Computed values

With HSE06+SOC, we obtain for electrons in Li5NbO5 [C2/c] a peak relaxation-time-normalized power factor at 300 K of 3.4 ×10¹⁰ W/(m K² s), a peak relaxation-time-normalized power factor at 600 K of 8.6 ×10¹⁰ W/(m K² s) and a peak relaxation-time-normalized power factor at 900 K of 14 ×10¹⁰ W/(m K² s).

With r²SCAN, we obtain for the (110) surface of Sc2ZrZn [P4/mmm] (9.0 Å film) a density of electronic states g(E) within roughly 0.2 eV on either side of the Fermi level of 0.762 states/eV per atom.

With r²SCAN, we obtain for a (100)-oriented TaIrAu surface [No. 62] a work function Φ of 4.84 eV.

With r²SCAN, we obtain for Na₂HgSnSe₂S₂ [No. 5] an incompressibility of 27 GPa.

Calculations on orthorhombic germanium selenide with DD-RSH-CAM yield a calculated band gap of 1.31 eV. In the lab, it shows a band gap of 1.16 eV (orthorhombic).

Calculations on Na₃CuBr₄ [No. 121] with r2SCAN+rVV10 yield an ab-plane hole mass of 38 m_e.

Calculations on strontium thiogallate [No. 70] with r²SCAN yield an average on-site harmonic force constant for strontium of 62 N/m, an average on-site harmonic force constant for gallium of 189 N/m and an average on-site harmonic force constant for sulfur of 137 N/m.

Calculations on Fe₇C₃ [No. 62] with r²SCAN yield a stiffness matrix element C44 of 100 GPa, a stiffness matrix element C55 of 88.5 GPa and a stiffness matrix element C66 of 66.9 GPa.

With HSE06, we obtain for Na4Sr3As4 [Immm] a calculated band gap of 0.41 eV.

With r²SCAN, we obtain for Sr2Pd3Sb [R-3m] a volume-normalised absorption cross-section of a small spherical particle in water over 400–700 nm of 28 μm²/μm³ and a volume-normalised absorption cross-section of a small spherical particle in water over 700–1350 nm of 7.8 μm²/μm³.

Calculations on RbKBr₂ [No. 123] with r2SCAN+rVV10 yield a ΔE_hull of 11 meV/atom, a cohesive energy Ec of 3.15 eV/atom and a crystallographic density Dx of 3.13 g/cm^3.

With r²SCAN, we obtain for the 189Os Mössbauer effect in Li₄GdOsO₆ [No. 5] an Os isomer shift relative to a ¹⁸⁹Ir source of -0.08 mm/s.

Calculations on amorphous Al0.6Y0.4O1.5 on 4H-SiC with r2SCAN with hybrid band edges (remark: a learned potential made the glass) yield a valence band offset (4H-SiC relative to Al₀.₆Y₀.₄O₁.₅) of 2.74 eV.

Calculations on copper oxychloride [No. 12] with r2SCAN+U yield a calculated direct band gap of 1.95 eV.

Calculations on Rb2SrCaAsP [Pm] (+1.5% uniaxial strain along [100]) with r²SCAN yield a calculated lowest direct bandgap of 1.714 eV.

With r²SCAN, we obtain for a neutral Li vacancy in lithium copper vanadate [No. 74] (Li-rich growth conditions) an E_f of 4.41 eV.

Calculations on BeB₂C₂ [No. 59] with r²SCAN yield a u_rms(C) along a at 298 K of 0.050 angstrom, an RMS atomic displacement (C, b axis, 298 K) of 0.074 angstrom and a root-mean-square displacement of carbon along the c axis at 298 K of 0.050 angstrom.

Calculations on CuGaF₅ [No. 71] with r2SCAN and HSE06 (remark: has imaginary modes) yield an electronic dielectric constant of 2.22, an optical index n of 1.49, a birefringence of 0.038, a sub-gap reflectivity R of 0.039, an electronic part of the polarisability (αel) of 5.92 Å³ per formula unit and a highest longitudinal-optic (LO) polar mode frequency of 731 1/cm.

Calculations on Tl₅PaS₅ [No. 12] with r2SCAN+rVV10 yield a ΔE_hull of 21 meV/atom, a cohesive energy Ec of 3.94 eV/atom, a crystallographic density Dx of 7.37 g/cm^3 and a spin-orbit-corrected formation energy per atom of -0.791 eV/atom.

Calculations on the Sm/BP(110) contact with r²SCAN yield an interface energy per unit area of -0.54 J m-2.

Calculations on Li₂HgMnBr₆ [No. 146] with r2SCAN+U+rVV10 yield an energy offset ΔE to the next same-spin valence band of 0.06 eV.

With r2SCAN and r2SCAN+rVV10, we obtain for C₅H₁₁KO₈S [No. 4] a highest longitudinal-optic (LO) polar mode frequency of 3630 1/cm.

Calculations on a (110)-oriented AgMg₂GaTe₄ surface [No. 31] with r2SCAN+rVV10 yield a surface formation energy of 0.37 J m-2.

With r2SCAN+rVV10, we obtain for MgCd3Cl8 [R-3m] an average Bader charge of Mg of 1.74 e, an average Bader charge of Cd of 1.21 e and an average Bader charge of Cl of -0.67 e.

Calculations on SrAgO₂ [No. 123] with OFR2 yield a volume of 14.6 Å³/atom.

With HSE06, we obtain for chalcopyrite AgInSe2 [I-42d] a volume of 28.3 Å³/atom. Experiment gives it a volume of 27.27 Å³/atom (diffraction).

With r2SCAN+SOC, we obtain for electrons in the conduction band of LaBiO₄ [No. 15] a 600 K Seebeck coefficient when doped to 1e+18 carriers per cubic centimeter of -484 μV K⁻¹, a 600 K Seebeck coefficient when doped to 1e+19 carriers per cubic centimeter of -289 μV K⁻¹ and a 600 K Seebeck coefficient when doped to 1e+20 carriers per cubic centimeter of -121 μV K⁻¹.

With PET-OMat-S (machine-learned potential), we obtain for MnAg₉Au₂ [No. 123] a volume of 17.6 Å³/atom.

With r²SCAN, we obtain for Sc2TiPt2In3 [Amm2] an unscreened Drude plasma energy of 3.77 eV, a lowest principal unscreened plasma frequency of 2.38 eV, a lowest plasmon energy of 12.74 eV, a plasmonic FOM (−Re ε/Im ε) at 633 nm of 0.12, a solar absorptance of an opaque sample of 40 % and a fraction of daylight transmitted by a 10-nm-thick film of 20 %.

With r2SCAN+rVV10, we obtain for monolayer MoTe2 on Ru(11-20) an unrelaxed work of adhesion of 1.86 J m-2, an interface distance d of 2.43 angstrom, a contact work function of 4.46 eV and a vacuum level with the sheet relative to that without it of -0.121 eV.

With r2SCAN0, we obtain for NH6AsO4 [I-42d] a calculated band gap of 7.56 eV.

With r2SCAN shifted to the HSE06 gap, we obtain for NaPuF₄ [No. 123] a no(589 nm) of 1.54 and a nc(589 nm) of 1.52. Measurements on NaPuF4 (phase not stated) find a refractive index of 1.552 (middle principal value) and a refractive index of 1.523 (least principal value).